DFT results

[r²SCAN+rVV10 with independent particles and HSE06's gap, where absorption reaches 1 per μm] Cu2 Nb1 S4 Tl1 in Ama2, no. 40, gap: HSE06, wavelength: 470, thickness: 500: threshold energy hν for an absorption coefficient of 1 per micron = 2.64 eV
[DFT (PBEsol)] Mo1 N2 Nb1 in Imm2, no. 44, using the WMoN2 cell parameters: dimensionless electron–phonon coupling λel-ph = 0.457, electron mean free path λ (300 K) = 7.134 nm
[r2SCAN meta-GGA] As6 Ca4 Rh7 in Im-3m, no. 229: net magnetic moment μ = 0.00 μB per atom
[r²SCAN+U] Co1 Cs1 F5 in P4/m, no. 83: mean atomic volume = 17.1 Å3/atom
[GW (G₀W₀@LDA)] InCl (indium(I) chloride) in Fm-3m, no. 225: calculated minimum vertical band gap = 2.599 eV
[DFT-LDA] rock-salt scandium monoselenide in Fm-3m, no. 225: mean atomic volume = 19.1 Å3/atom [lab value: volume 20.09 Å³/atom (diffraction)]
[r²SCAN+rVV10] NiAs-type nickel bismuthide in P6_3/mmc, no. 194: ρ = 11.73 g/cm3, cohesive energy of the solid = 3.73 eV per atom, density of states at the Fermi energy = 0.616 per eV per atom
[PET-OMAD-S (machine-learned potential)] F1 I3 Rb4 in Pm-3m, no. 221: bulk modulus B0 = 12 GPa